{"compound": "Tl2RuCl2Br4", "space_group": "C2/m", "system": "-2.25% biaxial strain in the (010) plane", "method": "r²SCAN", "unit cell dimension a [Å]": 11.69, "cell parameter along the b axis [Å]": 7.611, "unit-cell parameter c [Å]": 7.378, "crystal density [g/cm3]": 5.825, "mean nearest-neighbour (NN) spacing [Å]": 2.620, "smallest first-neighbour distance of ruthenium [Å]": 2.290}
{"compound": "monoclinic tantalum vanadium iron antimonide TaVFe2Sb2", "space_group": "Pm", "method": "r²SCAN", "ratio of bulk modulus to shear modulus": 1.72, "P-wave velocity V_P [km s⁻¹]": 4.91, "transverse elastic wave velocity v_t [km s⁻¹]": 2.81, "mean sound speed [km s⁻¹]": 3.12, "Debye temperature (Θ_D) [K]": 363, "minimum lattice contribution to the thermal conductivity [W/m-K]": 0.90}
{"compound": "monoclinic Ni3OF5", "space_group": "P2/m", "method": "r2SCAN+U", "closest Ni–O contact distance [Å]": 1.90, "closest Ni–F contact distance [Å]": 1.99}
{"compound": "orthorhombic intermetallic Ti3ZnAl", "space_group": "Cmcm", "system": "(010)-oriented surface, 10.3 Å film", "method": "DFT-LDA", "workfunction [eV]": 4.33}
{"compound": "Cu2FeInS4", "space_group": "I-42m", "method": "r²SCAN", "averaged Cu self-IFC [N/m]": 68, "averaged Fe self-IFC [N/m]": 158, "averaged In self-IFC [N/m]": 147, "averaged S self-IFC [N/m]": 146}
{"compound": "K2SrZn2O4", "space_group": "C2/m", "method": "HSE", "calculated band gap [eV]": 3.52}
{"compound": "hexagonal intermetallic Mo2Co3Ga", "space_group": "P63/mmc", "method": "r²SCAN", "magnitude of the Co quadrupole coupling constant [MHz]": 22.9, "highest ν_NQR(Co) [MHz]": 4.63, "EFG V_zz (Ga) [×10²¹ V/m²]": -2.27, "Ga-site field-gradient asymmetry parameter": 0.00, "magnitude of the Ga quadrupole coupling constant [MHz]": 9.40, "highest ν_NQR(Ga) [MHz]": 4.70}
{"compound": "monoclinic strontium aluminum oxide SrAl2O4", "space_group": "P21/m", "observed": "SrAl2O4 (P21): refractive index 1.649 (at 589 nm, least principal value)", "method": "HSE06+BSE", "binding energy E_b of the lowest-energy direct exciton [eV]": 0.948, "lowest optically allowed excitonic transition energy [eV]": 5.691, "refractive index at λ = 589 nm from the Bethe–Salpeter equation": 1.817}
{"compound": "Pd4Cu3Ga2", "space_group": "P-3m1", "method": "r²SCAN", "elastic shear modulus [GPa]": 53.2, "Young's modulus of elasticity [GPa]": 144, "Poisson's ratio": 0.36, "crystal density [g/cm3]": 10.3, "bulk modulus [GPa]": 171, "elastic anisotropy (universal index)": 2.8}
{"compound": "Cs2CeNp3O12", "space_group": "R-3m", "method": "r2SCAN+U", "magnetization [T]": 0.034}
{"compound": "monoclinic Sr4NaSb3O12", "space_group": "P21/c", "method": "r²SCAN", "hole mass 11° off the ab-plane normal [m_0]": 2.6, "hole mass along the b-axis [m_0]": 3.1, "hole eff. mass (11° from a) [m_0]": 5.3}
{"compound": "monoclinic calcium vanadium oxide CaV2O6", "space_group": "C2/m", "observed": "formation enthalpy -2329 kJ/mol (298 K, Kubaschewski's thermochemical tables)", "method": "GGA-PBE", "remark": "it relaxed far from the starting structure", "E_form [eV/atom]": -2.63}
{"compound": "hexagonal tantalum gold carbide Ta3Au2C2", "space_group": "P63/mmc", "method": "r²SCAN", "compression modulus [GPa]": 216}
{"compound": "rhombohedral molybdenum fluoride MoF3", "space_group": "R-3c", "method": "r²SCAN", "elastic shear modulus [GPa]": 19, "Young's modulus of elasticity [GPa]": 44}
{"compound": "monoclinic SrGeV2O8", "space_group": "C2/c", "system": "conduction electrons", "method": "HSE06 with spin–orbit coupling", "(PF/τ)_max (300 K) [×10¹⁰ W/(m K² s)]": 16, "(PF/τ)_max (600 K) [×10¹⁰ W/(m K² s)]": 25, "(PF/τ)_max (900 K) [×10¹⁰ W/(m K² s)]": 26}
{"compound": "Fm-3m Al(111) on Pm-3m K3AuO(110)", "method": "r2SCAN+rVV10", "shortest nearest-neighbor distance across the interface [Å]": 3.49, "interfacial dipole [eV]": 2.33}